Simulation summary

[r2SCAN and r2SCAN+rVV10] CaBa3Se4 in #65: electronic contribution to the dielectric constant = 4.92, ε_ion = 8.20, refr. index = 2.22, double refraction = 0.005, reflectance in the transparent region below the gap = 0.143, α_el = 36.3 Å³ per formula unit
[HSE] MgHfN2 in I41/amd: electronic contribution to the dielectric constant = 6.93, refr. index = 2.63, double refraction = 0.068, reflectance in the transparent region below the gap = 0.202, α_el = 7.07 Å³ per formula unit
[r2SCAN+U and HSE06] β-FeBiO3 (remark: has imaginary modes): electronic contribution to the dielectric constant = 6.99, refr. index = 2.64, double refraction = 0.042, reflectance in the transparent region below the gap = 0.203, α_el = 9.56 Å³ per formula unit, maximum polar LO phonon wavenumber = 595 cm⁻¹ [expt.: FeBiO3 (perovskite, R3c): refractive index = 3.22 (at 600 nm, polycrystalline film with some voids, graded-index fit, spectroscopic ellipsometry); FeBiO3 (R3c): size of the birefringence = 0.34 (at 550 nm, optically negative, 297 K, retardation measured on an oblique cut)]
[r²SCAN] Ti2Ca3O7 in #44: electronic contribution to the dielectric constant = 4.81, ε_ion = 71.2, refr. index = 2.19, double refraction = 0.036, reflectance in the transparent region below the gap = 0.140, α_el = 19.3 Å³ per formula unit [expt.: Ti2Ca3O7 (Cmc21): refractive index = 2.22 (at 589 nm, greatest principal value)]
[HSE] CaAl4O7 in C2/c: electronic contribution to the dielectric constant = 2.60, refr. index = 1.61, double refraction = 0.029, reflectance in the transparent region below the gap = 0.055, α_el = 12.3 Å³ per formula unit [expt.: refractive index = 1.64 (single crystal, approximate, 0.4% Nd), size of the birefringence = 0.035 (monoclinic, single crystal, at 589 nm)]
[r²SCAN] NbTbBa2O6 in #87: electronic contribution to the dielectric constant = 4.47, ε_ion = 39.1, refr. index = 2.11, double refraction = 0.014, reflectance in the transparent region below the gap = 0.128, α_el = 19.5 Å³ per formula unit
[r²SCAN] Mg2Si5O12 in #13: electronic contribution to the dielectric constant = 2.59, lowest optical phonon frequency ω_opt(Γ) = 41 cm⁻¹, highest phonon frequency at Γ with the non-analytical term correction = 1213 cm⁻¹
[r²SCAN] Hf3Ca2S8 in #12: electronic contribution to the dielectric constant = 5.96, ε_ion = 12.5, refr. index = 2.44, double refraction = 0.296, reflectance in the transparent region below the gap = 0.175, α_el = 46.5 Å³ per formula unit
[HSE] BiCs3Se3 in #198: electronic contribution to the dielectric constant = 3.97, refr. index = 1.99, double refraction = 0.000, reflectance in the transparent region below the gap = 0.110, α_el = 34.8 Å³ per formula unit
[r²SCAN] InNaSi2O6 clinopyroxene: electronic contribution to the dielectric constant = 2.87, ε_ion = 4.45, refr. index = 1.69, double refraction = 0.005, reflectance in the transparent region below the gap = 0.066, α_el = 10.7 Å³ per formula unit [expt.: refractive index = 1.693 (at 589 nm, petrographic microscope)]
[HSE] C12H16AgBF4N4O2 in #81: electronic contribution to the dielectric constant = 2.30, refr. index = 1.52, double refraction = 0.052, reflectance in the transparent region below the gap = 0.042, α_el = 29.2 Å³ per formula unit
[HSE] WS2 in #187: electronic contribution to the dielectric constant = 9.03, refr. index = 3.01, double refraction = 1.457, reflectance in the transparent region below the gap = 0.251, α_el = 10.3 Å³ per formula unit [expt.: WS2 (3R, R3m): electronic permittivity = 6.8 (along c, 77 K, derived from reflectance at 0.83 um, liquid-nitrogen temperature); WS2 (P63/mmc): size of the birefringence = 1.31 (roughly, optically negative, for light of 1,550 nm, by spectroscopic ellipsometry, on exfoliated multilayer flakes); WS2 (layered, uniaxial, P63/mmc): refractive index = 2.44 (at 1550 nm, along c, spectroscopic ellipsometry)]